Formula & Space group & Case & Theory & Result & measured \\
\hline
MgZn2O3 & I-4m2, #119 & -2.25% biaxial strain in the (110) plane, other dimensions held & HSE06 & theoretical smallest direct gap 3.287 eV & MgZn2O3 (alloy, P63mc): band gap 3.99 eV (film, optical transmission) \\
Cs3KZn2Br8 & P-3m1 & - & r2SCAN+rVV10 & nearest neighbours (Zn–Br) 2.33 Å; nearest neighbours (K–Br) 3.07 Å; nearest neighbours (Cs–Br) 3.45 Å & - \\